DFT results

Within PBEsol, Sr2Si3Al (P-6m2) is found to have a cell volume per atom of 23.1 Å^3/atom.
Ba2InPrSe5 (No. 36) was studied in r2SCAN+rVV10, where its cell volume per atom equals 30.6 Å^3/atom.
HfO12Ru2Ta3 (No. 35) was studied in r2SCAN, where its cell volume per atom equals 11.6 Å^3/atom.
Al4NbO16Ta3 (No. 5) was studied in MACE-MPA-0 (machine-learned potential), where its cell volume per atom equals 10.4 Å^3/atom.
GaMgZr2 (No. 123) was studied in PBEsol, where its cell volume per atom equals 19.4 Å^3/atom.
Ce2Ta3V3S12 (P-62m) was studied in r2SCAN, where its cell volume per atom equals 20.1 Å^3/atom.
Within r2SCAN, HNi4Ti (No. 123) is found to have a cell volume per atom of 9.7 Å^3/atom.
Within HSE06, NbAu4 (I4/m) is found to have a cell volume per atom of 17.3 Å^3/atom.
orthorhombic lanthanum yttrium oxide was studied in r2SCAN, where its cell volume per atom equals 15.3 Å^3/atom.
Within SevenNet-l3i5 (machine-learned potential), Bi4Mg2Pt4TiZr (No. 82) is found to have a cell volume per atom of 22.9 Å^3/atom.
Cu3Sn (No. 194) (biaxially strained by +2% in the (0001) plane) was studied in HSE06, where its cell volume per atom equals 14.8 Å^3/atom. Experimentally, unstrained Cu3Sn (Cmcm) has a volume of 14.28 Å³/atom (293 K, diffraction).
Within r2SCAN+rVV10, P2Rb3S8Sm (No. 4) is found to have a cell volume per atom of 26.4 Å^3/atom.
CaCl6NaU (No. 163) was studied in r2SCAN+U, where its cell volume per atom equals 29.2 Å^3/atom.
Ga2S5SrZn (No. 1) was studied in r2SCAN, where its cell volume per atom equals 23.2 Å^3/atom.
Within r2SCAN, Ge2PdSn3Y3 (No. 189) is found to have a cell volume per atom of 23.0 Å^3/atom.
Within r2SCAN, CuLi12N6NaNi4 (No. 164) is found to have a cell volume per atom of 11.1 Å^3/atom.
Within PET-OMat-S (machine-learned potential), moncheite (platinum ditelluride) (biaxially strained by -1% in the (0001) plane) is found to have a cell volume per atom of 26.0 Å^3/atom. Measurements on unstrained PtTe2 (P-3m1) find a volume of 24.43 Å³/atom (diffraction).
Within r2SCAN, MoPZr (No. 62) is found to have a cell volume per atom of 16.1 Å^3/atom.
Within r2SCAN+rVV10, PSbSr2Zn (No. 36) is found to have a cell volume per atom of 28.8 Å^3/atom.
Within SCAN+rVV10, La3STe2 (No. 164) is found to have a cell volume per atom of 30.7 Å^3/atom.
Cl5PdRa (No. 71) was studied in r2SCAN+rVV10, where its cell volume per atom equals 26.1 Å^3/atom.
Within PBEsol, anti-CdI2-type dititanium oxide ([0001] axis strained uniaxially by -0.5%) is found to have a cell volume per atom of 11.9 Å^3/atom.
Within r2SCAN, In2Sn4Te (No. 164) is found to have a cell volume per atom of 35.7 Å^3/atom.
Zr8C3N4 (C2/m) was studied in r2SCAN, where its cell volume per atom equals 13.3 Å^3/atom.